Calculated properties

Sn$_{6}$Se$_{5}$S [C2/m]; r2SCAN+rVV10; volume: 26 Å³/atom
K$_{3}$Pb$_{2}$NbS$_{6}$ [C2/m]; r2SCAN+rVV10; volume: 26 Å³/atom
tungsten dinitride [Fd$\bar{3}$m]; r2SCAN meta-GGA; volume: 26 Å³/atom [measured: WN2 (R-3m): volume 13.18 Å³/atom (diffraction)]
Mg7Sb [P-6m2]; HSE06 hybrid DFT; volume: 23 Å³/atom
Zr$_{6}$FeAl$_{2}$H$_{10}$ [P$\bar{6}$2c]; r2SCAN meta-GGA; volume: 11 Å³/atom
Ca4AgZn [P4/mmm]; r2SCAN meta-GGA; volume: 31 Å³/atom
K$_{2}$Tl$_{2}$MnCl$_{6}$ [C2/m]; r2SCAN+U+rVV10; volume: 30 Å³/atom
YMo$_{2}$Ga$_{2}$ [I4/mmm]; r2SCAN meta-GGA; volume: 18 Å³/atom
Mg$_{4}$Zn$_{2}$Al [R$\bar{3}$m]; r2SCAN meta-GGA; volume: 19 Å³/atom
KCdSb [P4/nmm]; PET-OMAD-S (machine-learned potential); volume: 31 Å³/atom
MgIrSn [Pnma]; r2SCAN meta-GGA; volume: 21 Å³/atom
Ca2LaGa6 [P6/mmm]; PET-MAD-S 1.6 (machine-learned potential); volume: 23 Å³/atom
Hf$_{2}$CN$_{4}$ [P$\bar{3}$m1]; r2SCAN meta-GGA; volume: 12 Å³/atom
La$_{4}$Hf [R$\bar{3}$m], pressure: 2 GPa; r2SCAN+D3(BJ)-ATM; volume: 30 Å³/atom
indium sulfide [C2/m], +1% (001) biaxial strain; DFT-LDA; volume: 23 Å³/atom [measured: unstrained In2S3 (R-3c): volume 21.83 Å³/atom (diffraction)]
HfB2O5 [I4/mcm]; r2SCAN meta-GGA; volume: 10 Å³/atom